According to MACE-MPA-0 (machine-learned potential), β-SnS in Cmcm (-1% biaxial strain in the (010) plane) has a volume of 25.3 Å³ per atom. As measured, unstrained SnS (Pnma) has a volume of 24.54 Å³/atom (diffraction).

According to HSE06, Zn3Mg3S2Se4 in #8 has a calculated band gap of 3.05 eV.

According to r2SCAN, TaIr3Ba4O12 in #166 (T = 600 K) has a lattice thermal conductivity within one 100 nm grain (a) of 1.9 W/(m K), a lattice thermal conductivity within one 100 nm grain (b) of 1.9 W/(m K) and a lattice thermal conductivity within one 100 nm grain (c) of 2.6 W/(m K).

According to r2SCAN with HSE06 band edges, N on O's site in Y2SiO5 in P21/c (site 4e at 0.29 0.07 0.34, in the growth that favours it most) has a formation energy with Fermi level at valence band top (charge +3) of -1.85 eV, a formation energy with Fermi level at valence band top (charge 0) of 2.42 eV and a formation energy with Fermi level at valence band top (charge -1) of 4.63 eV.

At the TM level, Hf3S2SeTe3 in #157 (remark: doubtful: it includes the strain energy of another functional's geometry) shows an energy of formation of -1.20 eV per atom.

According to Boltzmann equation in r2SCAN+rVV10, In2GeSe in #122 has a ratio of the best direction's lattice thermal conductivity to the worst's at 300 K by the Boltzmann equation in r2SCAN of 1.06, a lattice thermal conductivity in its worst direction at 300 K by the Boltzmann equation in r2SCAN of 6.15 W/(m K), a mean width of the phonons, as a share of their frequency, in r2SCAN with dispersion forces at 300 K of 1.6 % and a mean lattice thermal conductivity at 300 K by the Boltzmann equation in r2SCAN of 6.38 W/(m K).

According to r2SCAN, Cu3Na2RbAs2 in #166 has an electrons per atom (filled shells, Rb 4p) of 6.0, a band centre from the valence band top (filled shells, Rb 4p) of -11.95 eV, an electrons per atom (filled shells, Cu 3d) of 9.8, a band centre from the valence band top (filled shells, Cu 3d) of -2.58 eV, an electrons per atom (filled shells, As 4s) of 1.7 and a band centre from the valence band top (filled shells, As 4s) of -10.58 eV.

According to r2SCAN, Be3HgS3Te in #160 has a calculated band gap of 0.00 eV.